formula; space group; system; theory; remark; result; experimental value
orthorhombic GaAlNSb; No. 26; -; r²SCAN; -; "density of states within about 0.2 eV of the Fermi level 0.185 states/eV per atom; shear modulus (Hill average) 43.62 GPa; Young's modulus (Hill average) 112.7 GPa; Poisson's ratio (Hill average) 0.292; longitudinal speed of sound in a polycrystal 5.322 km/s; transverse speed of sound in a polycrystal 2.883 km/s"; -
Au2CuSn4; R-3m; on the lattice of Au2AgSn4; r²SCAN; -; "mean distance to the nearest neighbour 2.762 Å; mean distance from the Cu site to its 8 nearest neighbours 2.811 Å"; -
NiTeO4; Imma; at 300 K; r²SCAN+U; -; "lattice thermal conductivity within one 100 nm grain (a) 6.3 W/(m K); lattice thermal conductivity within one 100 nm grain (b) 12 W/(m K); lattice thermal conductivity within one 100 nm grain (c) 6.3 W/(m K)"; -
monoclinic RbZnI₃; No. 12; (001) slab, 5.8 Å slab; EV93; -; surface electron affinity 2.03 eV; -
tetragonal CaPd₃Ge; No. 99; -; r²SCAN; -; "colour CIELAB (L*) 82; colour CIELAB (a*) -3; colour CIELAB (b*) 6; colour CIELAB (C*) 7"; -
trigonal Ti₄CBi₂N; No. 164; -; r²SCAN; -; "interband ε2 (3 eV) 12; interband ε2 (5 eV) 12"; -
MoTe2; P-6m2; -; r²SCAN+rVV10; has imaginary modes; "most imaginary phonon frequency -14 cm-1; highest phonon frequency 294 cm-1; highest longitudinal phonon frequency at gamma 294 cm-1"; -
orthorhombic HgMg₃Te₂Se₂; No. 38; -; HSE; -; calculated band gap 1.67 eV; -
cubic La₃Y₂Ga₃O₁₂; No. 230; at a temperature of 600 K; r²SCAN; -; "frequency below which heat is carried in 100 nm grains (50%) 49 cm-1; frequency below which heat is carried in 100 nm grains (90%) 166 cm-1"; -
orthorhombic MgAgAu₂; No. 59; -; r²SCAN; -; "interband ε2 (3 eV) 3.7; interband ε2 (5 eV) 3.8"; -
orthorhombic Cr₂Ni₃Rh₃; No. 47; -; r²SCAN; -; "log moment slope with log volume 1.61; hydrostatic bulk modulus 202 GPa"; -
rhombohedral Ca₃YSc₃Te₈; No. 166; -; r²SCAN+rVV10; -; states at the Fermi level 0.38 per eV per atom; -
trigonal Sn₃SeTe₂; No. 164; uniaxial [0001] strain of +1%; r²SCAN; without LO-TO splitting; top optical phonon 140 cm⁻¹; -
SrLa4Y3Te8; R-3m; -; r²SCAN+rVV10; -; "states at the Fermi level per eV per atom of its element (Sr 4d) 0.34; states at the Fermi level per eV per atom of its element (La 5d) 1.05; states at the Fermi level per eV per atom of its element (La 4f) 0.24; states at the Fermi level per eV per atom of its element (Y 4d) 0.87; states at the Fermi level per eV per atom of its element (Te 5s) 0.006; states at the Fermi level per eV per atom of its element (Te 5p) 0.075"; -
tetragonal MnCoIr₆; No. 123; -; r²SCAN; -; calculated band gap with spin-orbit coupling 0.00 eV; -
AlSb; -; uniaxial [110] strain of +1%; PET-MAD-S 1.6 (machine-learned potential); without LO-TO splitting; top optical phonon 306 cm⁻¹; unstrained AlSb (F-43m): highest zone-centre phonon = 319 cm⁻¹ (infrared reststrahlen reflectivity)
orthorhombic ScCoAl₃; No. 62; -; r²SCAN; -; "unscreened plasma energy of free electrons 3.16 eV; least unscreened plasma energy over polarisations 2.21 eV; lowest plasmon 16.10 eV; sunlight absorbed by an opaque piece 44 %; daylight through a 10 nm film 26 %; width of hyperbolic range 0.00 eV"; -
trigonal Mg₃Cd₃S₅Se; No. 156; -; r²SCAN; -; "lowest optical phonon at the zone centre (negative if imaginary) 29.97 cm⁻¹; mean lattice thermal conductivity at 300 K 9.730 W/(m K); lattice thermal conductivity across the c axis at 300 K 12.08 W/(m K); mean lattice thermal conductivity at 300 K with a single isotope of each element 10.15 W/(m K)"; -
SrNiRuB2; I-4m2; -; r²SCAN; -; net moment 0.00 μB per atom; -
monoclinic Na₃BiPu₂Te₆; No. 12; -; r²SCAN+rVV10; -; distance to the next valence band of its spin 0.05 eV; -
melilite-type Ba₂MgSi₂O₇; -; -; r²SCAN; -; "highest mode slope 9.2 cm-1/GPa; highest mode Gruneisen parameter 0.84; least Gruneisen parameter of modes from 50 cm-1 0.14; bulk modulus 90 GPa"; Ba2MgSi2O7 (C2/c): bulk modulus = 85 GPa (high-pressure synchrotron X-ray diffraction)
orthorhombic perovskite ZnGeO₃; -; Cu substitutional on Zn (CuZn), 1/8 substitution; r²SCAN; -; "lattice constant a 5.084 Å; lattice constant b 7.273 Å; lattice constant c 5.014 Å; mean distance from the doped site to its 4 nearest neighbours 2.010 Å; change in volume per atom 0.082 %"; -
rhombohedral Sc₄ZnAl₃; No. 166; -; r²SCAN; -; "electrons per atom (filled shells, Sc 3d) 2.0; band centre from the Fermi level (filled shells, Sc 3d) -1.72 eV; electrons per atom (filled shells, Zn 3d) 9.9; band centre from the Fermi level (filled shells, Zn 3d) -7.32 eV; electrons per atom (filled shells, Al 3p) 2.5; band centre from the Fermi level (filled shells, Al 3p) -2.51 eV"; -
trigonal CsCdUBr₆; No. 149; -; r²SCAN+U shifted to the HSE06 gap; -; "refractive index at long wavelengths 1.75; electronic permittivity 3.07; refractive index at 589 nm 1.83; birefringence at long wavelengths 0.029; birefringence at 589 nm 0.072; onset of direct absorption at 1 per μm 2.39 eV"; -
β-TeO₂; -; at a temperature of 600 K; r²SCAN+rVV10; -; "lattice thermal conductivity 2.1 W/(m K); isotopically pure lattice thermal conductivity 2.1 W/(m K); lattice thermal conductivity in 100 nm grains 1.9 W/(m K); lattice thermal diffusivity 0.84 mm²/s; isochoric heat capacity 2.54 MJ/(m³ K); heat capacity weighted anharmonic linewidth percent of frequency 5.3"; -
trigonal MgInP; No. 156; -; GGA-PBEsol; -; lowest optical phonon at the zone centre (negative if imaginary) 146.8 cm⁻¹; -
orthorhombic Mg₂ZnO₃; No. 71; -; r²SCAN; -; "density 4.77 g/cm³; energy above competing phases 30 meV/atom; cohesive energy 4.73 eV/atom"; -
orthorhombic Na₂PbI₄; No. 65; Pb vacancy defect (VPb); r²SCAN+rVV10 with HSE06 band edges; -; emission width at 300 K (electron capture at charge -1) 0.60 eV; -
orthorhombic ScGe₂; No. 63; -; HSE12s; -; density of states within about 0.2 eV of the Fermi level 0.338 states/eV per atom; -
trigonal FrK₂Br₃; No. 164; -; r²SCAN+rVV10; -; "electron density of states mass 0.39 m_e; effective density of conduction states at 300 K 6.1e+18 per cm³; distance to the next conduction band 1.35 eV; hole mass 3.6 m_e; hole density of states mass 3.6 m_e; effective density of valence states at 300 K 1.7e+20 per cm³"; -
tetragonal BaAl₂S₄; No. 97; at a temperature of 300 K; r²SCAN+rVV10; -; "median speed (heat carriers along the best direction) 3.0 km/s; median lifetime (heat carriers along the best direction) 4.8 ps"; -
CmCrPo2O; C2/m; -; r²SCAN; -; sizes of spin moments (with spin-orbit coupling, Cm) 6.18 μB; -